Task: estimate the DD-RSH-CAM result for Hg vacancy in HgCd2Te2Se (space group Cmc21).
Answer: trap depth E$_c$ − E$_t$ (2+/0) 1.05 eV, trap level E$_t$ − E$_v$ (0/2-) 0.69 eV and trap depth E$_c$ − E$_t$ (0/2-) 0.66 eV

Task: estimate the r2SCAN result for LaPdAuAl$_2$ (space group P4/nmm).
Answer: per-atom electron population of the occupied La(5d) states 2.1, occupied La 5d band centre relative to E$_F$ -2.37 eV, per-atom electron population of the occupied La(4f) states 0.2, occupied La 4f band centre relative to E$_F$ -1.93 eV, per-atom electron population of the occupied Pd(4d) states 9.3 and occupied Pd 4d band centre relative to E$_F$ -3.54 eV

Q: What does r²SCAN+rVV10 give for Au$_2$In$_2$SeS$_3$ (space group C2)?
A: The atomic volume is 25 Å³/atom.

Task: estimate the vdW-DF-cx result for ThSF2 (space group Pmmn).
Answer: calculated bandgap energy 2.6 eV

Q: What does HSE06+SOC give for orthorhombic cobalt diantimonide?
A: The intrinsic σ/τ along the a axis at 300 K is 190 ×10¹⁸ per Ω m s, the intrinsic σ/τ along the a axis at 600 K is 190 ×10¹⁸ per Ω m s, the intrinsic σ/τ along the a axis at 900 K is 190 ×10¹⁸ per Ω m s, the intrinsic σ/τ along b at 300 K is 160 ×10¹⁸ per Ω m s, the intrinsic σ/τ along b at 600 K is 160 ×10¹⁸ per Ω m s and the intrinsic σ/τ along b at 900 K is 160 ×10¹⁸ per Ω m s.

Q: What does r2SCAN give for Ti$_2$PtCu$_3$ (space group Fddd)?
A: The L* is 77, the a* (CIELAB colour) is 0.00, the CIELAB b* is 3 and the chroma in the CIE L*a*b* colour space is 4.

Q: What does HSE06 give for BiNiNpO$_6$ (space group P-31c)?
A: The calculated E$_g$^dir is 1.83 eV.

Task: estimate the r2SCAN result for YPt$_6$Sb (space group P4/mmm).
Answer: absorptive part of the interband relative permittivity at 3 eV 18 and absorptive part of the interband relative permittivity at 5 eV 9.5

Task: estimate the PBE0 result for AlB2-type hafnium diboride.
Answer: atomic volume 10 Å³/atom
Measurements on it find a volume of 9.90 Å³/atom (diffraction).

Task: estimate the r2SCAN result for Na$_4$TiO$_4$ (sodium orthotitanate) (space group P-1) (at a temperature of 300 K).
Answer: cubic anharmonic force as a percentage of the harmonic force at classical thermal displacements 18, four-phonon share of heat-carrying phonon scattering in per cent 8 and coherence contribution to lattice thermal conductivity in percent 15

Q: What does r2SCAN give for ZrNbAlC (space group P-6m2)?
A: The incompressibility is 159 GPa.

Task: estimate the PET-MAD-S 1.6 (machine-learned potential) result for Pt4Pd4ZnAg (space group C2/m).
Answer: VRH shear modulus G 42.88 GPa, isotropic Young's modulus in the Voigt–Reuss–Hill (VRH) scheme 119.1 GPa, highest Γ-point phonon frequency of the simulation cell 210.2 cm⁻¹, Pt$_2$Pd$_2$Zn–Pt$_2$Pd$_2$Ag mixing energy (Immm endmembers as reference) 6.521 meV atom⁻¹, ν$_{VRH}$ 0.389 and isotropic aggregate V$_P$ 3.950 km s⁻¹

Task: estimate the r2SCAN result for Be$_2$SnGeP$_4$ (space group I-4).
Answer: frequency of the most intense Raman mode 326 cm⁻¹, percentage contribution of the strongest mode to the total integrated Raman intensity 38, scattering efficiency per unit path length and solid angle of the strongest Raman peak 6400 ×10⁻⁹ per cm per sr, total Raman scattering efficiency S 17000 ×10⁻⁹ per cm per sr and isotropic average of the electronic dielectric tensor 9.74

Q: What does r2SCAN give for Ag$_2$NiCr$_3$Se$_8$ (space group R-3m)?
A: The average Bader volume of Ag is 22.4 Å³, the average Bader volume of Ni is 11.1 Å³, the average Bader volume of Cr is 10.8 Å³ and the average Bader volume of Se is 26.2 Å³.

Q: What does r²SCAN+rVV10 give for Sr$_3$Nb$_2$CS$_4$ (space group C2/c) (remark: the magnetic order is undecided)?
A: The net magnetization is 0.0 μB/atom.

Q: What does r²SCAN+rVV10 give for Tl$_3$CeU$_2$Se$_6$ (space group C2/m)?
A: The atomic volume is 30 Å³/atom.

Q: What does r²SCAN+rVV10 give for HoSI (space group Pmmn) (at a temperature of 600 K)?
A: The cubic anharmonic force as a percentage of the harmonic force at classical thermal displacements is 27, the four-phonon share of heat-carrying phonon scattering in per cent is 33 and the coherence contribution to lattice thermal conductivity in percent is 7.

Q: What does r2SCAN give for Sr2CaTeO6 (space group P21/c)?
A: The highest infrared-active longitudinal optical mode frequency is 735 cm⁻¹.

Task: estimate the MACE-MPA-0 (machine-learned potential) result for MnFe3PdNi3 (space group Imm2).
Answer: atomic volume 12 Å³/atom

Task: estimate the r²SCAN+SOC result for TlAsS2 (space group P21/c).
Answer: valence-band spin splitting 0.00 meV, k-linear spin-splitting coefficient of the valence band 0.00 eV Å, CB spin splitting 0.00 meV and conduction band spin splitting parameter α$_c$ 0.00 eV Å

Task: estimate the r2SCAN result for Ba2HoNbO6 (space group Fm-3m).
Answer: largest local magnetic moment (spin contribution) 3.912 μB

Q: What does RPA+ on HSE06's orbitals give for S migration by the vacancy mechanism in La2O3 (hexagonal, on O's site, paired with a vacancy of O, charge 0) (remark: At the highest saddle the closed shell isn't the lowest electronic state; In r2SCAN a state with 2 unpaired electrons is lower at the lowest form or the saddle, and no path was calculated in it; this method missed its lab check)?
A: The migration barrier in the (0 0 1) plane is 3.33 eV.

Q: What does r2SCAN give for BaMg$_2$Sn$_4$ (space group Immm)?
A: The per-atom electron population of the occupied Ba(5p) states is 6.0, the occupied Ba 5p band centre relative to E$_F$ is -14.35 eV, the per-atom electron population of the occupied Sn(5s) states is 1.7, the occupied Sn 5s band centre relative to E$_F$ is -7.22 eV, the per-atom electron population of the occupied Sn(5p) states is 3.3 and the occupied Sn 5p band centre relative to E$_F$ is -2.46 eV.

Q: What does HSE06+SOC give for hole carriers in Th$_2$N$_2$S (space group P-3m1)?
A: The Seebeck coefficient at 900 K and a carrier concentration of 1e+18 cm⁻³ is 729 μV K⁻¹, the Seebeck coefficient at 900 K and a carrier concentration of 1e+19 cm⁻³ is 531 μV K⁻¹, the Seebeck coefficient at 900 K and a carrier concentration of 1e+20 cm⁻³ is 332 μV K⁻¹ and the Seebeck coefficient at 900 K and a carrier concentration of 1e+21 cm⁻³ is 137 μV K⁻¹.